Calculated properties

| Compound | Symmetry | Case | Theory | Remark | Result | experimental value |
|---|---|---|---|---|---|---|
| Mg5Sn6 | C2/m | - | r²SCAN | - | interband imaginary permittivity ε″ at 3 eV 17; interband imaginary permittivity ε″ at 5 eV 3.6 | - |
| C4H10N2O10Zn | C2/c | - | r2SCAN+rVV10 | - | mass-specific isochoric heat capacity at 298 K 0.922 kJ/(kg K) | - |
| HgYCsSe3 | Cmcm | +1.5% uniaxial deformation along [010] | HSE | - | lattice constant a 4.264 Å; b 16.52 Å; unit-cell parameter c 11.08 Å; D_calc 5.611 g cm⁻³; avg. NN distance rNN 2.859 Å; shortest Cs nearest-neighbour distance 3.725 Å | HgYCsSe3 (Cmcm): a = 4.223, b = 15.839, c = 10.997 Å (153 K, diffraction, on the paper's own axes); unstrained HgYCsSe3 (orthorhombic, Cmcm): density 5.954 g/cm³ (single crystal, 153 K, calculated from X-ray cell) |
| Ni4N | Pm-3m | (110) surface, ending in half a plane of Ni over Ni2N | r²SCAN | - | half the trace of the surface stress tensor (tensile positive) 1.9 N/m | - |
| post-perovskite MgGeO3 | - | - | r2SCAN shifted to the HSE06 gap | - | direct absorption onset at α = 1 μm⁻¹ 4.84 eV; calculated absorption onset energy minus bandgap 0.11 eV; direct absorption onset at α = 10 μm⁻¹ 6.03 eV; 589 nm absorption coefficient due to k-conserving transitions 0.00 per μm; ideal solar cell efficiency for a 0.5 μm thick absorber with direct absorption only 0.0 % | - |
| monoclinic ZrO2 | - | point defect V_Zr, growth conditions most conducive to defect formation | r2SCAN with HSE06 band edges | - | formation energy for EF in the middle of the band gap 3.29 eV | - |
| YMg(100) on a BaCu2O2(001) substrate | - | - | r2SCAN+rVV10 with HSE06 band edges | this method failed a lab check: a barrier's change between two metals on one substrate | n-type barrier height 0.150 eV; p-type barrier height 2.43 eV | - |
| CsYSnTe3 | P21/m | - | r2SCAN+rVV10 | - | average partial charge on cesium by Bader partitioning 0.78 e; average partial charge on yttrium by Bader partitioning 1.87 e; average partial charge on tin by Bader partitioning 0.51 e; average partial charge on tellurium by Bader partitioning -1.05 e | - |
| ScKCs2At6 | Fm-3m | - | r2SCAN+rVV10 | - | formation energy relative to the convex hull 55 meV atom⁻¹; D_calc 5.37 g cm⁻³; energy of formation including the spin-orbit interaction -1.251 eV atom⁻¹ | - |
| Cr4BiSe8 | R-3m | - | r²SCAN | - | average partial charge on bismuth by Bader partitioning 1.29 e; average partial charge on chromium by Bader partitioning 1.24 e; average partial charge on selenium by Bader partitioning -0.78 e | - |
| Li2B6O9F2 | Cc | point defect F_i | HSE | - | acceptor ionization energy (0/−1) 1.95 eV; Ec − ε(0/−1) 6.17 eV | - |
| Ta3La2O8S2 | Pnnm | at T = 300 K | r²SCAN | - | lattice thermal conductivity (kL) 4.4 W/mK; lattice thermal conductivity κl in the absence of isotopic disorder 4.5 W/mK; lattice thermal conductivity at a grain size of 100 nm 3.0 W/mK; lattice heat diffusivity 2.0 mm²/s; volumetric heat capacity at constant volume 2.23 MJ/(m³ K); specific-heat-weighted anharmonic phonon linewidth in percent of frequency 2.0 | - |
| chalcopyrite ZnGeAs2 | - | - | HSE06, with r2SCAN's spin-orbit correction | - | calculated band gap energy Eg of the photodiode material 1.05 eV | - |
| BaCu2 | P6/mmm | - | r²SCAN | - | average volume per atom 25 Å^3/atom | - |
| PuCl6 | R-3 | - | r2SCAN+rVV10 shifted to the HSE06 gap | - | calculated absorption onset energy minus bandgap 0.10 eV; direct absorption onset at α = 10 μm⁻¹ 2.20 eV; 589 nm absorption coefficient due to k-conserving transitions 8.3 per μm; ideal solar cell efficiency for a 0.5 μm thick absorber with direct absorption only 25.1 % | - |
| MgLa2O2Se2 | P-4m2 | - | r²SCAN | - | powder SHG coefficient 1.36 pm/V; maximum SHG coefficient d for parallel pump and harmonic polarizations 1.85 pm/V; Miller δ 0.018 pm/V | - |
| C16H16 | P21/c | - | r2SCAN+rVV10 | - | average partial charge on carbon by Bader partitioning -0.02 e; average partial charge on hydrogen by Bader partitioning 0.02 e | - |
| K2TiI6O18 | R-3 | - | r²SCAN | - | average volume per atom 16 Å^3/atom | volume 15.42 Å³/atom (296 K, diffraction) |
| Sn2SrBaCl12 | R-3m | - | r²SCAN | - | calculated Eg (direct) 2.901 eV | - |
| Zr4NiS8 | C2/m | - | HSE | - | calculated VBM–CBM gap 0.0 eV | - |
| YAg3S3 | R-3 | - | r²SCAN | - | m*_DOS (electrons) 0.41 m₀; conduction band effective density of states Nc at room temperature 6.6e+18 cm^-3; energy separation to the next conduction band 0.99 eV; hole effective mass mh* 0.71 m₀; DOS effective mass m*_DOS (holes) 1.3 m₀; 300 K effective density of valence-band states NV 3.8e+19 cm^-3 | - |
| Y7GeW8O32 | P1 | - | r2SCAN+U | - | net magnetic moment μ 0.0 μB/atom | - |
| Sr2HgAs2 | Cmc21 | - | perturbation theory (r2SCAN) | - | ε∞ used in AMSET 10.9 | - |
| Zn4Ag4Sr3 | Immm | - | r²SCAN | - | visible light transmittance of a 10 nm film 38 %; hyperbolic bandwidth 0.00 eV; average interband contribution to Im(ε) in the 800–2500 nm range 36 | - |
| Pt2Rh4Y2B | I4/mmm | - | r²SCAN | - | heat of formation -0.9 eV atom⁻¹ | - |
| AlInPbCl6 | P312 | - | r2SCAN+rVV10 | - | shortest Al–Cl bond length 2.34 Å; shortest Pb–Cl bond length 2.88 Å; shortest In–Cl bond length 3.14 Å | - |
| rhodium(001) deposited on tetragonal zirconia-structured zirconia(101) | - | - | r2SCAN+rVV10 | - | equilibrium interface separation deq 1.62 Å | - |
| Pd3LaSe4 | Pm-3n | - | r²SCAN | - | D_calc 7.25 g cm⁻³; formation energy with respect to competing phases -10 meV atom⁻¹; crystal binding energy relative to isolated atoms 4.29 eV atom⁻¹; N(EF) 0.41 per eV per atom | - |
| Y3GeC | Cmcm | - | r²SCAN | - | normalized first moment of the occupied C 2p projected density of states about EF -1.96 eV | - |
| TlLiO2 | I41/amd | - | r²SCAN | - | me* 0.34 m₀ | - |
| TlAgThCl6 | P-31c | - | r2SCAN+rVV10 | - | splitting of the top two valence bands 0.03 eV | - |
| La2RhZn3Ge4 | P-4m2 | - | r²SCAN | - | density of states at the Fermi energy 0.45 per eV per atom | - |